Calculations on La2TiPd3Ge4 (P-4m2) with HSE06 hybrid DFT yield a computed E_g of 0.00 eV.

With vdW-DF, we obtain for KSnH (P2_1/m) a computed E_g of 0.44 eV.

With HSE06 hybrid DFT, we obtain for HfTe4 (P4/mcc) a computed E_g of 0.00 eV.

With vdW-DF2, we obtain for Ti3Sn (Pmmn) (uniaxial [001] strain of +2%, laterally clamped) a computed E_g of 0.00 eV.

Calculations on Y3Sc2GaN6 (Cmmm) (keeping the Y3Sc2InN6 lattice) with HSE06 hybrid DFT yield a computed E_g of 1.28 eV.

With r²SCAN+rVV10, we obtain for MgHg7Te8 (R3m) a computed E_g of 0.00 eV.

With HSE06 hybrid DFT, we obtain for TaBr5 (C2/m) a computed E_g of 2.91 eV.

With GLLB-SC, we obtain for zinc-blende CdS (F-43m) (+2% uniaxial strain along [110], other dimensions held) a computed E_g of 2.20 eV. In experiments on unstrained CdS (sphalerite, F-43m), the band gap is 2.42 eV (298 K).

With HSE06 hybrid DFT, we obtain for Ta2N (P-31m) (-1.2% uniaxial strain along [1-100]) a computed E_g of 0.00 eV. Experimentally, unstrained Ta2N (hexagonal, P63/mmc) has a band gap of 0 eV (metallic, no gap).

With HSE06 hybrid DFT, we obtain for K2TlInI4 (P2/m) a computed E_g of 3.28 eV.

Calculations on AlPO4-31 (R-3) with HSE06 hybrid DFT yield a computed E_g of 7.57 eV. Experimentally, AlPO4 (phase not stated) has an optical gap of 8.1 eV.

Calculations on Sc2Si4O11 (P-1) (keeping the Al2Si4O11 lattice) with HSE06+D3(BJ) yield a computed E_g of 6.08 eV.

Calculations on CaNb2O6 (C2/m) (keeping the SrNb2O6 lattice) with r2SCAN meta-GGA yield a computed E_g of 4.16 eV.

Calculations on ZrTi2Se6 (R-3) (+3% (0001) biaxial strain) with HSE12s yield a computed E_g of 0.57 eV.

With HSE06 hybrid DFT, we obtain for CoAg3Au3In5 (P3m1) a computed E_g of 0.00 eV.

With r2SCAN meta-GGA, we obtain for CaLaIn4 (F-43m) a computed E_g of 0.00 eV.

With MS-PBEl, we obtain for CsKS (Pnma) a computed E_g of 2.97 eV.

With HSE06 hybrid DFT, we obtain for SrRu2As2 (I4/mmm) a computed E_g of 0.00 eV. Experimentally, it has a band gap of 0 eV (a metal, no gap).

Calculations on Y2Sc2BiSe3 (Cmmm) (keeping the Y2Sc2BiTe3 lattice) with r2SCAN meta-GGA yield a computed E_g of 0.00 eV.

With r²SCANh, we obtain for pyrochlore Lu2V2O7 a computed E_g of 1.25 eV.

With r2SCAN meta-GGA, we obtain for the (100) face of Rb2MgCl2Br2 (I4/mmm) (10.0-Å-thick slab) a computed E_g of 4.61 eV.

Calculations on C13H9N5O2 (P-1) with HSE06 hybrid DFT yield a computed E_g of 2.94 eV.

With HSE06 hybrid DFT, we obtain for RbTl2UCl8 (P2/m) a computed E_g of 1.96 eV.

Calculations on the (010) face of CuPS (Pnma) (7.1-Å-thick slab) with DFT-LDA (remark: doubtful: the gap is so narrow that the bands may be crossed or inverted) yield a computed E_g of 0.06 eV.

With r2SCAN meta-GGA, we obtain for La5Sc4Ge4 (I4/m) a computed E_g of 0.00 eV.

With HSE06 hybrid DFT, we obtain for ZnMnRuO6 (P4_2nm) a computed E_g of 1.18 eV.

Calculations on Ag10Si4O13 (P-1) with HSE06 hybrid DFT yield a computed E_g of 1.63 eV.

Calculations on AcCu2Al3 (P6/mmm) with r2SCAN meta-GGA yield a computed E_g of 0.00 eV.

With r2SCAN meta-GGA, we obtain for ScCoRuAl (F-43m) a computed E_g of 0.00 eV.

Calculations on K2CrO3 (C2/c) with r²SCAN+U yield a computed E_g of 1.84 eV.

With DFT-LDA, we obtain for KBaSc2O6 (P4/mmm) a computed E_g of 0.00 eV.

Calculations on In3Al4AsBi6 (R3m) (keeping the In3Al4AsSb6 lattice) with HSE06 hybrid DFT yield a computed E_g of 0.00 eV.